Computed values

Q: What does GGA-PBEsol give for Zn2PBr [I-42d] (-1% uniaxial strain along [001])?
A: The static dielectric constant is 12.7.

Task: estimate the r2SCAN+U and HSE06 result for CaMnGe [P4/nmm].
Answer: static dielectric constant 22.4

Task: estimate the r2SCAN and r2SCAN+rVV10 result for InGeS₃ [C2/m].
Answer: static dielectric constant 12.7

Measurements on LaF3 (hexagonal, P-3c1) find a static permittivity of 13.
Q: What does r²SCAN give for LaF3 [Pmmn]?
A: The static dielectric constant is 20.9.

Q: What does r²SCAN give for KLiO [Cmce] (+1.5% shear strain between [100] and [010])?
A: The static dielectric constant is 9.3.

Q: What does r²SCAN give for Rb₂HfF₄Cl₂ [C2/m]?
A: The static dielectric constant is 6.6.

When CaNb2O6 (Pbcn) is measured, the static permittivity is 22.8 (298 K, component 11, at 5-500 kHz).
Task: estimate the r2SCAN+D4 result for columbite CaNb₂O₆.
Answer: static dielectric constant 18.7

Task: estimate the r²SCAN result for HfSnO₄ [Cmmm].
Answer: static dielectric constant 16.4

Task: estimate the r2SCAN+U and HSE06 result for NiSc₂SnO₆ [R3].
Answer: static dielectric constant 13.6

Q: What does GGA-PBEsol give for SrLa₂S₂F₄ [I4/mmm]?
A: The static dielectric constant is 14.3.

Q: What does r²SCAN give for Ba3Sn2O7 [Cmmm]?
A: The static dielectric constant is 21.2.

Task: estimate the PBEsol+U result for La4Ni3O8 [I4/mmm].
Answer: static dielectric constant 27.4

In experiments on AlN (F-43m), the static permittivity is 8.07 (film, from the ellipsometric dielectric function).
Q: What does GGA-PBEsol give for cubic AlN [F-43m] (-3% strain along [110], no Poisson relaxation)?
A: The static dielectric constant is 8.3.

Task: estimate the r²SCAN result for Cu2SiSe3 [Cmc21].
Answer: static dielectric constant 11.4

Task: estimate the r²SCAN result for thortveitite-type Cd₂V₂O₇.
Answer: static dielectric constant 12.0

Q: What does GGA-PBEsol give for MgCdSe2 [Pc] (remark: doubtful)?
A: The static dielectric constant is 11.6.

Task: estimate the r²SCAN result for LiHgPO4 [P-421m].
Answer: static dielectric constant 8.2

Task: estimate the LDA result for BaPbBO3Br [P3].
Answer: static dielectric constant 9.4

Q: What does r²SCAN give for BaAgAuF₆ [C2]?
A: The static dielectric constant is 9.2.

Task: estimate the r²SCAN result for Mg₄Zn₄Se₃S₅ [P1].
Answer: static dielectric constant 7.7

Task: estimate the r2SCAN+D3(BJ) result for Cs₂NaRhI₄Br₂ [C2/m].
Answer: static dielectric constant 7.1

Task: estimate the GGA-PBEsol result for Al7P3As4 [R3m].
Answer: static dielectric constant 11.1

Q: What does r2SCAN and r2SCAN+rVV10 give for ZnSb₂ [P2₁/c]?
A: The static dielectric constant is 14.9.

Task: estimate the r²SCAN result for Cs₂Al₂As₂O₇ [Imm2].
Answer: static dielectric constant 6.7

Q: What does r2SCAN+U+rVV10, with HSE06's ε∞ give for SrCu2O3 [Cmmm]?
A: The static dielectric constant is 9.7.

Q: What does GGA-PBEsol give for KTlZn₂P₂ [P-3m1] (remark: doubtful)?
A: The static dielectric constant is 19.3.

Q: What does r²SCAN give for monoclinic Li₆PS₅I?
A: The static dielectric constant is 7.6.

Q: What does GGA-PBEsol give for NaLiAg₂HfS₄ [P-42m] ((001) plane strained biaxially by +1%)?
A: The static dielectric constant is 6.8.

Q: What does r2SCANh give for bixbyite In₂O₃ [Ia-3]?
A: The static dielectric constant is 10.2.

Q: What does GGA-PBEsol give for RbAgSi₂ [P4/mmm] (remark: doubtful)?
A: The static dielectric constant is 6.7.

Measurements on MgS (Fm-3m) find a static permittivity of 11 (rock salt).
Q: What does r²SCAN give for B1 MgS?
A: The static dielectric constant is 14.5.

Task: estimate the PBEsol+U result for Ag3FeF8 [P1].
Answer: static dielectric constant 6.2